Ba4As2Te (I-42d) / HSE06 / calculated band gap: 1.76 eV
NaNbF6 (R-3) / HSE06 / calculated band gap: 7.75 eV
K2NaGaP2 (Ibam) / HSE06 / calculated band gap: 2.26 eV
Ca2SnO4 (Pbam), +3% biaxial strain in the (100) plane / HSE06 / calculated band gap: 4.26 eV [lab value: unstrained Ca2SnO4 (Pbam): band gap = 5.05 eV]
Y3GaAl2 (P-3m1) / r2SCAN / calculated band gap: 0.00 eV
Li6Mg2ZnSi3Te12 (I-4) / HSE06 / calculated band gap: 2.50 eV
CdHgZn2Te4 (Aem2), Cm order with 62% unlike pairs / TASK / calculated band gap: 1.48 eV
MnRhCoGe (F-43m), -2% uniaxial strain along [111] / PBEsol+DMFT / calculated band gap: 0.00 eV
Cd5OTe4 (I-4m2), -1.2% uniaxial strain along [001] / OFR2 / calculated band gap: 0.59 eV
MgAl(HPO4)(PO4)·2H2O (P2_1) / HSE06 / calculated band gap: 7.29 eV
PbTi2O6 (C2/m) / r2SCAN / calculated band gap: 1.40 eV
NaAgCuBr5 (C2/c) / r2SCAN+U+rVV10 / calculated band gap: 0.10 eV
NbOBrI2 (C2/m), +1% biaxial strain in the (010) plane / HSE06+D3(BJ) / calculated band gap: 1.40 eV
Fe2Co5 (R-3m) / r2SCAN / calculated band gap: 0.00 eV
thortveitite-type In2Si2O7 / r2SCAN+D3(BJ) / calculated band gap: 3.60 eV
V7Mo2 (C2/m), (100)-oriented surface, 13.5 Å film / HSE06 / calculated band gap: 0.00 eV
W2Mn4GeSi (P4/mmm) / HSE12 / calculated band gap: 0.00 eV
Sc2PdRh (P4/mmm) / HSE06 / calculated band gap: 0.00 eV
RbNaHfCl6 (P-31c) / r2SCAN+rVV10 / calculated band gap: 4.85 eV
Rh2Zn (C2/m) / HSE06 / calculated band gap: 0.00 eV
LaTeCl (Pnma) / HSE06 / calculated band gap: 1.54 eV
AlSb / PBE0 / calculated band gap: 2.41 eV [lab value: band gap = 1.63 eV (zincblende)]
Rh2CoAl2 (I4/mmm) / HSE06 (remark: doubtful: the cell isn't fully relaxed) / calculated band gap: 0.00 eV
Ca2PtCuAl4 (Amm2), on the lattice of Ba2PtCuAl4 / HSE06 / calculated band gap: 0.00 eV
ordered Sb2Te1.5Se1.5 (Cm) / HSE06 / calculated band gap: 0.31 eV [lab value: Sb2Te1.5Se1.5 (alloy): optical gap = 0.09 eV (optical properties)]
Be3Zn3S5Se (P3m1), +2% biaxial strain in the (0001) plane, other dimensions held / HSE06 / calculated band gap: 3.29 eV
Eu2TeI2 (P-3m1) / HSE06 / calculated band gap: 1.88 eV
Ba2LaBiO6 (C2/m) / DD-RSH-CAM / calculated band gap: 4.68 eV [lab value: band gap = 1.6 eV (optical absorption)]
Rb2Ce2PaSe6 (C2/m) / HSE06 / calculated band gap: 2.25 eV
NaAl2Br8 (C2/m) / HSE06 / calculated band gap: 0.00 eV
RaCaScSbO6 (F-43m) / HSE06 / calculated band gap: 5.39 eV
Mn-cordierite (Mn2Al4Si5O18) / HSE06 / calculated band gap: 5.30 eV